| formula | symmetry | case | functional | remark | result | observed |
|---|---|---|---|---|---|---|
| Cs$_{2}$MgH$_{4}$ | #139 | at 300 K | r2SCAN | - | κ$_{L}$ along a 6.4 W/m·K; κ$_{L}$,b 6.4 W/m·K; lattice thermal conductivity along the c axis 1.7 W/m·K | - |
| SrBiO2I | Cmcm | at 300 K | r2SCAN | - | κ$_{L}$ along a 3.4 W/m·K; κ$_{L}$,b 1.1 W/m·K; lattice thermal conductivity along the c axis 5.1 W/m·K | - |
| RbVP$_{2}$S$_{7}$ | #5 | at 600 K | r2SCAN+rVV10 | - | lattice thermal conductivity κ$_{L}$ 0.54 W/m·K; κ$_{lat}$ without phonon-isotope scattering 0.54 W/m·K; κ$_{lat}$ (grain size 100 nm) 0.53 W/m·K; thermal diffusivity of the lattice 0.32 mm²/s; volumetric heat capacity at constant volume 1.67 MJ/(m³ K); heat-capacity-weighted relative anharmonic linewidth (% of phonon frequency) 7.5 | - |
| YWN$_{3}$ | #6 | at 600 K | r2SCAN | - | κ$_{L}$ along a 7.1 W/m·K; κ$_{L}$,b 11 W/m·K; lattice thermal conductivity along the c axis 6.9 W/m·K | - |
| PtGeS$_{4}$ | #12 | at 300 K | r2SCAN+rVV10 | - | κ$_{L}$ along a 3.7 W/m·K; κ$_{L}$,b 34 W/m·K; lattice thermal conductivity along the c axis 32 W/m·K | - |
| triclinic AgSiF6 | P-1, triclinic | temp. 300 K | r2SCAN | - | κ$_{L}$ along a 3.8 W/m·K; κ$_{L}$,b 2.6 W/m·K; lattice thermal conductivity along the c axis 4.3 W/m·K | - |
| spinel Y$_{2}$ZnS$_{4}$ | - | at 300 K | r2SCAN | - | lattice thermal conductivity κ$_{L}$ 6.6 W/m·K; κ$_{lat}$ without phonon-isotope scattering 6.6 W/m·K; κ$_{lat}$ (grain size 100 nm) 2.9 W/m·K; thermal diffusivity of the lattice 4.1 mm²/s; volumetric heat capacity at constant volume 1.62 MJ/(m³ K); heat-capacity-weighted relative anharmonic linewidth (% of phonon frequency) 2.1 | - |
| zircon-type ytterbium arsenate | - | at 600 K | r2SCAN | - | κ$_{L}$ along a 4.1 W/m·K; κ$_{L}$,b 4.1 W/m·K; lattice thermal conductivity along the c axis 5.1 W/m·K | - |
| AgTeO$_{4}$ | #14 | at 300 K | r2SCAN | - | lattice thermal conductivity κ$_{L}$ 14 W/m·K; κ$_{lat}$ without phonon-isotope scattering 14 W/m·K; κ$_{lat}$ (grain size 100 nm) 8.1 W/m·K; thermal diffusivity of the lattice 5.1 mm²/s; volumetric heat capacity at constant volume 2.68 MJ/(m³ K); heat-capacity-weighted relative anharmonic linewidth (% of phonon frequency) 1.1 | - |
| TlHoSe2 | R-3m | at 300 K | r2SCAN+rVV10 | - | lattice thermal conductivity κ$_{L}$ 1.6 W/m·K; κ$_{lat}$ without phonon-isotope scattering 1.6 W/m·K; κ$_{lat}$ (grain size 100 nm) 1.2 W/m·K; thermal diffusivity of the lattice 1.1 mm²/s; volumetric heat capacity at constant volume 1.44 MJ/(m³ K); heat-capacity-weighted relative anharmonic linewidth (% of phonon frequency) 2.5 | - |
| HfZrSeS$_{5}$ | #6 | at 300 K | r2SCAN+rVV10 | - | lattice thermal conductivity κ$_{L}$ 9.0 W/m·K; κ$_{lat}$ without phonon-isotope scattering 9.1 W/m·K; κ$_{lat}$ (grain size 100 nm) 5.1 W/m·K; thermal diffusivity of the lattice 5.1 mm²/s; volumetric heat capacity at constant volume 1.74 MJ/(m³ K); heat-capacity-weighted relative anharmonic linewidth (% of phonon frequency) 1.3 | - |
| ordered NiSe$_{0.5}$S$_{0.5}$ | #35 | at 300 K | r2SCAN | metallic, and in good metals electrons carry most of the heat; the lattice part leaves out scattering by electrons, so may be too high | lattice thermal conductivity κ$_{L}$ 2.6 W/m·K; κ$_{lat}$ without phonon-isotope scattering 2.6 W/m·K; κ$_{lat}$ (grain size 100 nm) 1.8 W/m·K; thermal diffusivity of the lattice 1.2 mm²/s; volumetric heat capacity at constant volume 2.18 MJ/(m³ K); heat-capacity-weighted relative anharmonic linewidth (% of phonon frequency) 3.1 | - |
| Sr$_{2}$LaSbO$_{6}$ | #148 | at 300 K | r2SCAN | - | κ$_{L}$ along a 1.5 W/m·K; κ$_{L}$,b 1.5 W/m·K; lattice thermal conductivity along the c axis 1.2 W/m·K | - |
| MnPdTeO6 | P-31c | at 600 K | r2SCAN+U | - | κ$_{L}$ along a 7.5 W/m·K; κ$_{L}$,b 7.5 W/m·K; lattice thermal conductivity along the c axis 2.9 W/m·K | - |
| Y$_{3}$InS$_{6}$ | #58 | at 600 K | r2SCAN | - | κ$_{L}$ along a 0.73 W/m·K; κ$_{L}$,b 0.79 W/m·K; lattice thermal conductivity along the c axis 1.4 W/m·K | - |
| ThTe$_{2}$I$_{2}$ | #12 | at 600 K | r2SCAN+rVV10 | - | lattice thermal conductivity κ$_{L}$ 0.41 W/m·K; κ$_{lat}$ without phonon-isotope scattering 0.41 W/m·K; κ$_{lat}$ (grain size 100 nm) 0.35 W/m·K; thermal diffusivity of the lattice 0.40 mm²/s; volumetric heat capacity at constant volume 1.03 MJ/(m³ K); heat-capacity-weighted relative anharmonic linewidth (% of phonon frequency) 5.1 | - |
| Sr$_{2}$InAlO$_{5}$ | #36 | at 600 K | r2SCAN | - | κ$_{L}$ along a 4.3 W/m·K; κ$_{L}$,b 1.6 W/m·K; lattice thermal conductivity along the c axis 1.8 W/m·K | - |
| LiCrS$_{2}$ | #164 | at 300 K | r2SCAN | - | lattice thermal conductivity κ$_{L}$ 10 W/m·K; κ$_{lat}$ without phonon-isotope scattering 10 W/m·K; κ$_{lat}$ (grain size 100 nm) 7.5 W/m·K; thermal diffusivity of the lattice 4.3 mm²/s; volumetric heat capacity at constant volume 2.31 MJ/(m³ K); heat-capacity-weighted relative anharmonic linewidth (% of phonon frequency) 2.0 | - |
| Rb2Ti6O13 | C2/m | at 600 K | r2SCAN | - | κ$_{L}$ along a 1.8 W/m·K; κ$_{L}$,b 3.3 W/m·K; lattice thermal conductivity along the c axis 2.4 W/m·K | - |
| CrAsSe$_{4}$ | #12 | at 600 K | r2SCAN+rVV10 | metallic, and in good metals electrons carry most of the heat; the lattice part leaves out scattering by electrons, so may be too high | lattice thermal conductivity κ$_{L}$ 2.9 W/m·K; κ$_{lat}$ without phonon-isotope scattering 2.9 W/m·K; κ$_{lat}$ (grain size 100 nm) 2.4 W/m·K; thermal diffusivity of the lattice 1.6 mm²/s; volumetric heat capacity at constant volume 1.87 MJ/(m³ K); heat-capacity-weighted relative anharmonic linewidth (% of phonon frequency) 3.0 | - |
| BGGS (BaGa$_{2}$GeS$_{6}$) | #1 | at 300 K | r2SCAN | - | lattice thermal conductivity κ$_{L}$ 0.94 W/m·K; κ$_{lat}$ without phonon-isotope scattering 0.96 W/m·K; κ$_{lat}$ (grain size 100 nm) 0.77 W/m·K; thermal diffusivity of the lattice 0.60 mm²/s; volumetric heat capacity at constant volume 1.57 MJ/(m³ K); heat-capacity-weighted relative anharmonic linewidth (% of phonon frequency) 2.5 | BaGa2GeS6 (R3): thermal conductivity 1.1 W/(m K) (along c, 298 K) |
| MgNi$_{4}$O$_{8}$ | #166 | at 300 K | r2SCAN+U | - | lattice thermal conductivity κ$_{L}$ 31 W/m·K; κ$_{lat}$ without phonon-isotope scattering 32 W/m·K; κ$_{lat}$ (grain size 100 nm) 15 W/m·K; thermal diffusivity of the lattice 11 mm²/s; volumetric heat capacity at constant volume 2.76 MJ/(m³ K); heat-capacity-weighted relative anharmonic linewidth (% of phonon frequency) 0.58 | - |
| ordered Mg$_{0.5}$Zn$_{0.5}$O | #156 | at 600 K | r2SCAN | - | lattice thermal conductivity κ$_{L}$ 4.7 W/m·K; κ$_{lat}$ without phonon-isotope scattering 4.7 W/m·K; κ$_{lat}$ (grain size 100 nm) 4.1 W/m·K; thermal diffusivity of the lattice 1.3 mm²/s; volumetric heat capacity at constant volume 3.62 MJ/(m³ K); heat-capacity-weighted relative anharmonic linewidth (% of phonon frequency) 6.1 | - |
| CASN (CaAlSiN$_{3}$) | #4 | at 300 K | r2SCAN | - | lattice thermal conductivity κ$_{L}$ 22 W/m·K; κ$_{lat}$ without phonon-isotope scattering 22 W/m·K; κ$_{lat}$ (grain size 100 nm) 9.1 W/m·K; thermal diffusivity of the lattice 9.5 mm²/s; volumetric heat capacity at constant volume 2.27 MJ/(m³ K); heat-capacity-weighted relative anharmonic linewidth (% of phonon frequency) 0.84 | - |